Within SevenNet-0 (machine-learned potential), Rb4H2O2BrCl (space group Pm) is found to have a ΔE$_{f}$ of -1.58 eV/atom.

Within r2SCAN+rVV10, RbAg2Br2Cl (space group P21/m) is found to have a ΔE$_{f}$ of -1.00 eV/atom.

Within GGA-PBEsol, LaLu$_{5}$IrTe$_{2}$ (space group Amm2) is found to have a ΔE$_{f}$ of -0.78 eV/atom.

Within GGA-PBEsol, KCd$_{2}$Hg$_{2}$As$_{3}$ (space group R-3m) is found to have a ΔE$_{f}$ of -0.13 eV/atom.

Ca$_{2}$Ni$_{3}$RhGa$_{4}$ (space group P-4m2) was studied in r²SCAN, where its ΔE$_{f}$ equals -0.53 eV/atom.

Ta$_{6}$VOs (space group I4/mmm) was studied in r²SCAN, where its ΔE$_{f}$ equals -0.20 eV/atom.

LiAgGa$_{2}$S$_{4}$ (space group I-4) was studied in HSE, where its ΔE$_{f}$ equals -0.90 eV/atom.

Mo3IrPtAl3 (space group P3) (P3 order with 50% unlike pairs) was studied in r2SCAN+rVV10, where its ΔE$_{f}$ equals -0.25 eV/atom.

Within r²SCAN, Ti$_{4}$C$_{3}$P (space group R-3m) is found to have a ΔE$_{f}$ of -1.02 eV/atom.

MgZrRuRh (space group P-42m) was studied in PET-MAD-S 1.6 (machine-learned potential), where its ΔE$_{f}$ equals -0.63 eV/atom.

In$_{3}$AsS$_{6}$ (space group P-1) was studied in r2SCAN+rVV10, where its ΔE$_{f}$ equals -0.62 eV/atom.

ordered LaBeGe$_{0.5}$Si$_{0.5}$ (space group P6$_{3}$mc) was studied in r²SCAN, where its ΔE$_{f}$ equals -0.66 eV/atom.

Within r2SCAN+U, K$_{3}$CoO$_{4}$ (space group I-42m) is found to have a ΔE$_{f}$ of -1.29 eV/atom.

CuNiPd$_{3}$Se$_{4}$ (space group P2$_{1}$) was studied in r²SCAN, where its ΔE$_{f}$ equals -0.28 eV/atom.

Within r2SCAN+rVV10, SrSb$_{3}$Te$_{6}$ (space group P2$_{1}$/m) is found to have a ΔE$_{f}$ of -0.44 eV/atom.

Within r2SCAN+rVV10, Fe$_{2}$PdS$_{4}$ (space group P4$_{1}$22) is found to have a ΔE$_{f}$ of -0.47 eV/atom.

NiAlGe (space group P4/nmm) was studied in r²SCAN, where its ΔE$_{f}$ equals -0.34 eV/atom.

Within optB88-vdW, hafnium monosilicide (HfSi) (space group Cmcm) is found to have a ΔE$_{f}$ of -0.73 eV/atom. Measurements on HfSi (Pnma) find a formation enthalpy of -142 kJ/mol (298 K).

Within r2SCAN+D4, hexagonal cadmium hydroxide is found to have a ΔE$_{f}$ of -1.18 eV/atom. Experiment gives it a formation enthalpy of -561 kJ/mol (hexagonal, 298 K).

Within WC, lanthanum diantimonide (LaSb$_{2}$) (space group P2$_{1}$/c) (remark: doubtful: it includes the strain energy of another functional's geometry) is found to have a ΔE$_{f}$ of -0.87 eV/atom. As measured, LaSb2 (Cmce) has a formation enthalpy of -276 kJ/mol, or -0.954 eV/atom (300 K, direct-reaction isoperibol calorimetry).

CuRhAl$_{4}$ (space group Cmmm) was studied in LAK (remark: doubtful: it includes the strain energy of another functional's geometry), where its ΔE$_{f}$ equals -0.46 eV/atom.

Within r²SCAN, rhombohedral InScF6 (space group R-3) is found to have a ΔE$_{f}$ of -3.53 eV/atom.

Ba$_{2}$Au$_{5}$Zn$_{5}$ (space group Pmmm) was studied in r²SCAN, where its ΔE$_{f}$ equals -0.44 eV/atom.

Ba2RhRuO6 (space group C2/m) was studied in r²SCAN, where its ΔE$_{f}$ equals -1.98 eV/atom.